Task: estimate the r²SCAN result for BaAg2Tl in Pmma, No. 51.
Answer: volume 27.8 Å³ per atom

Task: estimate the GGA-PBEsol result for SrSnGe in P-6m2, No. 187.
Answer: density of states within about 0.2 eV of the Fermi level 0.436 states/eV per atom, mean Fermi velocity 7.209 10⁵ m/s, elastic constant C11 53.60 GPa, elastic constant C12 70.93 GPa, elastic constant C13 13.77 GPa and elastic constant C33 53.77 GPa

Q: What does r²SCAN give for AgPb2HgO6 in Cmmm, No. 65?
A: The density is 9.36 g/cm³, the cohesive energy is 3.27 eV/atom and the states at Fermi level is 0.17 per eV per atom.

Task: estimate the a learned potential, quasi-harmonic to first order, on a structure that the potential relaxed and DFT didn't result for LiNiGa2 in Fm-3m, No. 225.
Answer: mean linear thermal expansion at 300 K by a learned potential 20.4 10⁻⁶/K, mean Grüneisen parameter at 300 K by a learned potential 1.96, thermal pressure coefficient at 300 K by a learned potential 5.74 MPa/K, thermal expansion along a at 300 K by a learned potential 20.4 10⁻⁶/K, thermal expansion along b at 300 K by a learned potential 20.4 10⁻⁶/K and thermal expansion along c at 300 K by a learned potential 20.4 10⁻⁶/K

Task: estimate the isotropic Eliashberg theory in PBEsol result for LaPdIn2 in Cmcm, No. 63.
Answer: superconducting temperature by isotropic Eliashberg theory 3.2 K

Q: What does r²SCAN give for VW2MoC4 in Pmm2, No. 25 (remark: without LO-TO splitting)?
A: The highest zone-center phonon is 753 cm⁻¹.

Q: What does PBEsol+DMFT at 600 K with a fixed double counting give for Li2Fe3Ni9SiP6 in P-6, No. 174 (double counting: fixed, kelvin: 600)?
A: The magnetic ions' share of the states at the poorer edge of the gap by DMFT, taken as 0 if there is no gap or a wide band sets it is 0.0 %.

Task: estimate the r²SCAN+U result for YCr4Ti3O12 in R-3, No. 148.
Answer: density 5.06 g/cm³ and energy above competing phases 47 meV/atom

Task: estimate the GGA-PBEsol result for CrB-type TaB.
Answer: electron-phonon coupling constant λ 0.238 and electrons' mean free path at 300 K 18.03 nm

Q: What does r²SCAN give for GaAl2Bi3 in Imm2?
A: The formation energy is -0.01 eV per atom.

Q: What does r²SCAN give for PdSiSe in Pca2_1, No. 29?
A: The formation energy is -0.47 eV per atom.

Task: estimate the GW (G₀W₀@PBE) result for InGaAlP3 in P3m1, No. 156 (+2.4% uniaxial deformation along [0001]).
Answer: calculated band gap 1.75 eV

Experiment gives Ca (Fm-3m) a C44 of 16.3 GPa (fcc, single crystal, 295 K), a Poisson's ratio of 0.31 (348 K), a longitudinal speed of sound of 4.39 km/s, a transverse speed of sound of 2210 m/s (α (Cu type, fcc)) and a Debye temperature of 230 K (compiled low-temperature limit).
Task: estimate the GGA-PBEsol result for fcc Ca in Fm-3m, No. 225.
Answer: elastic constant C44 13.64 GPa, Poisson's ratio (Hill average) 0.306, longitudinal speed of sound in a polycrystal 4.180 km/s, transverse speed of sound in a polycrystal 2.210 km/s and elastic Debye temperature 214.0 K

Q: What does r²SCAN+rVV10 give for Zn4B6O13 in I-43m, No. 217?
A: The formation energy is -2.35 eV per atom.

In experiments on Ba2DySbO6 (Fm-3m), the volume is 14.98 Å³/atom (diffraction).
Q: What does r²SCAN give for Ba2DySbO6 in Fm-3m?
A: The volume is 15.0 Å³ per atom.

Measurements on BaSm2CoO5 (Immm) find a volume of 14.54 Å³/atom (diffraction).
Q: What does r²SCAN+U give for BaSm2CoO5 in Immm, No. 71?
A: The volume is 14.6 Å³ per atom.

Task: estimate the PET-OMAD-S (machine-learned potential) result for a 2D sheet of GaHO2 (same cell size and shape as AuHO2).
Answer: lowest optical phonon at the zone centre (negative if imaginary) 145.1 cm⁻¹

Task: estimate the GGA-PBEsol result for Fe7Co5Ni2 in P2/m (+2% uniaxial strain along [001]).
Answer: volume 11.0 Å³ per atom

When CsAuO (tetragonal, KAgO type, I-4) is measured, the density is 7.21 g/cm³ (X-ray).
Task: estimate the r²SCAN result for CsAuO in I4/mmm, No. 139.
Answer: density 7.09 g/cm³, energy above competing phases -81 meV/atom and cohesive energy 3.26 eV/atom

Task: estimate the PBEsol+D3 result for ordered Ga0.5Al0.5P in P3m1, No. 156 (-2% isotropic strain within the (0001) plane).
Answer: volume 19.7 Å³ per atom

Measurements on Cs3As (P63cm) find a volume of 46.77 Å³/atom (293 K, diffraction).
Task: estimate the r²SCAN+rVV10 result for Cs3As in R-3, No. 148.
Answer: volume 93.0 Å³ per atom

Q: What does r²SCAN give for Ti3ZnC in Pm-3m?
A: The shear modulus is 117 GPa and the Young's modulus is 282 GPa.

Q: What does r²SCAN give for YCdGe in I4/mmm, No. 139?
A: The magnetic moment is 0.00 μB per atom.

Q: What does DFT-LDA give for CoNiAl2 in P4/mmm?
A: The density of states within about 0.4 eV of the Fermi level is 0.601 states/eV per atom and the largest spin moment on one atom is 0.000 μB.

Task: estimate the r²SCAN result for InSb2Te in R-3m, No. 166.
Answer: width of the hyperbolic range of photon energy 0.00 eV, chroma C* 6, lightness L* 71, redness a* -1, yellowness b* -6 and share of sunlight that a flat surface absorbs 58 %

Task: estimate the r²SCAN+rVV10 result for InBF4 in Cmcm, No. 63.
Answer: density 3.72 g/cm³, energy above competing phases 8 meV/atom and cohesive energy 4.81 eV/atom

Task: estimate the r²SCANh result for RbAuTe in Pmma, No. 51.
Answer: band gap by r2SCANh 1.66 eV

Task: estimate the GGA-PBEsol result for hexagonal WC (at 2.5 gigapascals).
Answer: density of states within about 0.2 eV of the Fermi level 0.146 states/eV per atom, Drude plasma energy (mean over directions) 3.341 eV, Drude plasma energy (in the basal plane) 3.378 eV, Drude plasma energy (along c) 3.265 eV, resistivity times mean free path, ρλ (mean over directions) 24.59 10⁻¹⁶ Ω m² and resistivity times mean free path, ρλ (in the basal plane) 23.30 10⁻¹⁶ Ω m²

Q: What does GGA-PBE give for the (111) Ag3Zn surface in Pm-3m, No. 221 (9.2 Å thick layer)?
A: The work function is 4.35 eV.

As measured, CdCN2 (R-3m) has a volume of 13.10 Å³/atom (diffraction).
Q: What does PET-OMAD-S (machine-learned potential) give for CdCN2 in R-3m, No. 166?
A: The volume is 13.1 Å³ per atom.

Task: estimate the PBEsol, Reuss's bound at 300 K result for YRhP in P6_3/mmc, No. 194.
Answer: Reuss bulk modulus at 300 K by PBEsol 123 GPa

Q: What does r²SCAN+rVV10 give for CsBa2CrTe5 in Amm2, No. 38?
A: The density is 5.72 g/cm³, the cohesive energy is 3.66 eV/atom and the states at Fermi level is 0.175 per eV per atom.